Compound; Symmetry; System; Method; Calculated Eg [eV]; observed
rhombohedral AgBiP2Se6; R-3; -; an optimally tuned hybrid with spin-orbit coupling; 1.79; band gap = 1.44 eV (single crystal, optical transmission)
triclinic C18H10Cl2; P-1; under 3 GPa; HSE06+D3; 1.57; -
orthorhombic SrCu2SiTe4; I222; -; TASK; 0.28; -
tetragonal TlBa2NbO6; I4/m; -; HSE; 3.55; -